Computed values

With r2SCAN shifted to the HSE06 gap, we obtain for Cs4 O5 Rb2 Zn2 in Cm, monoclinic a n(0) of 1.81, an ε_inf of 3.28, a n at 589 nm of 1.87, a long-wavelength birefringence of 0.066, a 589 nm birefringence of 0.091 and an Abbe number (νd) of 18.
Calculations on Ag4 La5 Ni1 in P4/mmm, tetragonal with r2SCAN meta-GGA yield a calculated band gap Eg of 0.0 eV.
Calculations on NiGeO3 in R-3 with r2SCAN+U yield a calculated density of 6.18 g/cm³ and a decomposition energy ΔEd (compound minus competing phases) of 25 meV/atom.
Calculations on Ag3 Al1 Ga2 S6 in P31c, trigonal (+2.4% strain along [11-20], no Poisson relaxation) with HSE06 hybrid DFT yield a calculated min. direct gap of 2.218 eV.
Calculations on Sc3Te2S2 in C2/m with r2SCAN meta-GGA yield a N_3d(EF) of Sc in states/(eV·Sc atom) of 0.59, a N_5s(EF) of Te in states/(eV·Te atom) of 0.001, a N_5p(EF) of Te in states/(eV·Te atom) of 0.059 and a N_3p(EF) of S in states/(eV·S atom) of 0.036.
With r2SCAN meta-GGA, we obtain for Hg5 Se4 Te1 in R3m, rhombohedral (+1.2% axial strain in the [0001] direction) a lowest optical phonon frequency at Γ (imaginary shown as negative) of 15.48 cm^-1.
With r2SCAN meta-GGA, we obtain for monoclinic V6C5 in C2/m, monoclinic a shear modulus G of 185 GPa and a Young's modulus of 444 GPa.
Calculations on Ga3 I4 Tl1 in Cmmm, orthorhombic with r2SCAN+rVV10 yield a cell volume per atom of 36 Å³ per atom.
With DD-RSH-CAM, we obtain for the H interstitial (H_{i}) in La1 O12 Sb5 in R-3m, rhombohedral a (−/+) thermodynamic transition level above the valence band edge of 4.81 eV and a (−/+) thermodynamic transition level below the conduction band edge of 0.98 eV.
Calculations on SnSi(PO4)2 in C2/m with HSE06 hybrid DFT yield a calculated minimum direct band gap of 5.66 eV, a calculated band gap with SOC of 5.50 eV and a calculated Eg^dir (with SOC) of 5.60 eV.
Calculations on Br6 Cu1 Sc1 Tl1 in C2, monoclinic with r2SCAN+U+rVV10 yield an energy above the convex hull of 49 meV/atom, a calculated density of 4.73 g/cm³ and a formation energy with SOC of -1.168 eV atom⁻¹.
Calculations on Ba4 Zn3 in I4/mmm, tetragonal with r2SCAN+rVV10 yield a reflectance (λ = 450 nm) of 54 %, a reflectance (λ = 550 nm) of 52 %, a reflectance (λ = 633 nm) of 54 % and a reflectance (λ = 650 nm) of 55 %.
With r2SCAN meta-GGA, we obtain for Gd6H2C3O in C2/m an average net Bader charge per Gd atom of 1.57 e, an average net Bader charge per H atom of -0.79 e, an average net Bader charge per C atom of -2.12 e and an average net Bader charge per O atom of -1.48 e.
Calculations on Al1 Hf2 Ir2 Ni2 Zn1 in P-4m2, tetragonal with r2SCAN meta-GGA yield an Im ε_inter at ħω = 0.5 eV of 57, an Im ε_inter at ħω = 0.75 eV of 64, an Im ε_inter at ħω = 1 eV of 22, an Im ε_inter at ħω = 1.25 eV of 11, an Im ε_inter at ħω = 1.5 eV of 11 and an Im ε_inter at ħω = 2 eV of 9.8.
With DFT (PBEsol), we obtain for Ga1 Pd8 Ru2 in C2/m, monoclinic a cell volume per atom of 14 Å³ per atom.
Calculations on As1 Ca2 O12 W2 Y1 in I41/a, tetragonal with HSE06 hybrid DFT yield a calculated band gap with SOC of 5.45 eV.
Calculations on CsCl-type TlCl with r2SCANh yield a cell volume per atom of 28 Å³ per atom. Measurements on it find a volume of 29.68 Å³/atom (diffraction).
Calculations on Nb substituting for Sc in ScZrRuIr in F-43m (1 in 8) with HSE06 hybrid DFT yield a mean density of states in a window of roughly ±0.4 eV centred on EF of 0.412 states/eV per atom.
Calculations on VMnGe in P-62m with r2SCAN meta-GGA yield a distance between the nearest manganese and germanium atoms of 2.42 Å and a distance between the nearest vanadium and germanium atoms of 2.63 Å.
Calculations on B2 W1 in R-3m, rhombohedral with PET-OMat-S (machine-learned potential) yield a lowest optical phonon frequency at Γ (imaginary shown as negative) of 126.7 cm^-1.
With r2SCAN meta-GGA, we obtain for Cd1 F5 Sc1 in C2/c, monoclinic an effective hole mass mh along the reciprocal axis a* of 0.69 mₑ, a hole effective mass along the c axis of 7.0 mₑ and a hole effective mass along the b axis of 7.2 mₑ.
With r2SCAN meta-GGA, we obtain for RhPdGaAl in P4mm a calculated band gap Eg of 0.0 eV.
Calculations on the scheelite-type HfGeO4(001)/Ir(001) interface with r2SCAN+rVV10 (remark: this method failed a lab check: a work of adhesion's change between two substrates) yield an interfacial work of separation of 1.59 J/m^2, an interfacial work of adhesion (bounded above by 2γ of the metal) of 1.59 J/m^2 and a θc of 124 deg.
With HSE06 hybrid DFT, we obtain for Cd2 Pb1 Rb2 Se4 in C2/m, monoclinic a calculated band gap Eg of 2.0 eV.
With r2SCAN+rVV10, we obtain for rosickyite (S) a cell volume per atom of 25 Å³ per atom. In the lab, S (P2/c) shows a volume of 25.72 Å³/atom (diffraction).
Calculations on the β-Ga1.75Al0.25O3–β-AlGa0.75In0.25O3 heterointerface on a (001) β-Ga2O3 substrate with a dielectric-dependent hybrid with spin–orbit coupling yield a conduction band discontinuity ΔEc (positive if higher in the second layer) of 0.362 eV, a calculated energy gap of the first layer of 5.231 eV and a calculated energy gap of the second layer of 5.706 eV.
Calculations on Ca1 Sn4 Te5 in R-3m, rhombohedral with HSE06 hybrid DFT yield a calculated band gap Eg of 0.6 eV.
With r2SCAN with HSE06 band edges, we obtain for the Li self-interstitial (Li_{i}) in LiZn(CO3)(OH) in Pmn21, orthorhombic (remark: further charges may be stable) an unpaired-electron count n_unp at a net charge of +1 of 0.00 and an unpaired-electron count n_unp at a net charge of 0 of 1.
With r2SCAN with spin–orbit coupling, we obtain for electron transport in Ba1 O4 Sr1 Ti1 in I4mm, tetragonal a thermoelectric power at 300 K and a carrier density of 1e+18 cm⁻³ of -545 μV K⁻¹, a thermoelectric power at 300 K and a carrier density of 1e+19 cm⁻³ of -347 μV K⁻¹, a thermoelectric power at 300 K and a carrier density of 1e+20 cm⁻³ of -151 μV K⁻¹ and a thermoelectric power at 300 K and a carrier density of 1e+21 cm⁻³ of -21 μV K⁻¹.
Calculations on TiNi2Pt9 in P4/mmm with r2SCAN meta-GGA yield an unsigned on-site spin magnetic moment (Ni, w/ SOC) of 0.98 μ_B.
Calculations on C1 S3 Sc8 in R-3m, rhombohedral with r2SCAN meta-GGA yield a shear modulus G of 43.7 GPa, a Young's modulus of 109 GPa, a Poisson ratio (ν) of 0.25, a calculated density of 3.24 g/cm³, a bulk modulus B of 72.2 GPa and a universal elastic anisotropy (AU) of 0.38.
With r2SCAN meta-GGA, we obtain for Cs1 Mo1 O6 V1 in P3, trigonal a cell volume per atom of 17 Å³ per atom.